Calculations on a (110)-oriented stannite CdCu<sub>2</sub>SnTe<sub>4</sub> surface (top layer Cu<sub>2</sub>Te<sub>2</sub>, then CdSnTe<sub>2</sub>, from the bulk band edges) with HSE06 hybrid DFT yield a CBM depth below vacuum of 4.9 eV. With LAK, we obtain for monoclinic Berthollet's salt a theoretical minimum direct energy gap of 6.02 eV. When it is measured, the band gap is 8.0 eV (reflection and photoemission yield spectra). Calculations on MoPdPt (#62) with r2SCAN meta-GGA yield a ρλ along the worst axis of 18.2 ×10⁻¹⁶ Ω m². Calculations on C<sub>9</sub>H<sub>7</sub>I<sub>2</sub>Mo (#2) with r2SCAN+rVV10 shifted to the HSE06 gap yield a theoretical absorption onset relative to the band gap of 0.38 eV, an optical absorption edge at 10 μm⁻¹ (direct transitions only) of 3.70 eV, a direct absorption coefficient at 589 nm of 0.00 per μm and an ideal solar conversion efficiency of a 0.5 micron thick PV cell without phonon-assisted absorption of 10.7 %. With r2SCAN meta-GGA, we obtain for Fe<sub>4</sub>Ni<sub>2</sub>Pt (#12) a net magnetization of 2.0 μB per atom. Calculations on Co<sub>4</sub>Fe<sub>8</sub>GeSi<sub>3</sub> (#215) with HSE06 hybrid DFT yield a theoretical bandgap of 0.0 eV. Calculations on metacinnabar (mercuric sulfide) with r2SCAN+rVV10 yield a Hg root mean square displacement (1D RMSD) at 0 K of 0.051 angstrom and a S root mean square displacement (1D RMSD) at 0 K of 0.055 angstrom. Calculations on Ca2Ir4GaP3 (P-4m2) with r2SCAN meta-GGA yield a density of states at the Fermi level of 0.27 per eV per atom. With r2SCAN meta-GGA, we obtain for Ga<sub>3</sub>PtY<sub>4</sub> (#25) a C44 of 47.1 GPa, a C55 of 30.3 GPa and a C66 of 66.8 GPa. Calculations on a (0001)-oriented CHf<sub>6</sub> surface (#162) with DFT-LDA yield a work function φ of 4.5 eV. With r2SCAN meta-GGA, we obtain for CuSnAs2 (I-42d) a spectral position of the reflectivity minimum of 590 nm and a reflectance at the dip minimum of 29 %. With r2SCAN meta-GGA, we obtain for Nb<sub>6</sub>RhTa<sub>5</sub> (#65) a PDOS(E<sub>F</sub>) of tantalum 5d orbitals per eV per atom of Ta of 0.95, a PDOS(E<sub>F</sub>) of niobium 4d orbitals per eV per atom of Nb of 0.90 and a PDOS(E<sub>F</sub>) of rhodium 4d orbitals per eV per atom of Rh of 0.29. Calculations on LaMnNP (#129) (+3% equibiaxial strain in (001)) with DFT (PBEsol) yield a net magnetization of 0.1 μB per atom. Calculations on N<sub>2</sub>VY (#166) (using the YTaN<sub>2</sub> cell parameters) with optB88-vdW yield a theoretical bandgap of 0.0 eV. With r2SCAN meta-GGA, we obtain for AsHfPTi (#187) an ε′(633 nm) of 5.5 and an absorptive part ε<sub>2</sub> of the complex permittivity for 633 nm light of 19. With r2SCAN+rVV10, we obtain for a (010)-oriented Ag<sub>5</sub>BiPd<sub>6</sub> surface (#65) (18.7 Å thin film) a density of states within about 0.2 eV of the Fermi energy of 0.293 states/eV per atom.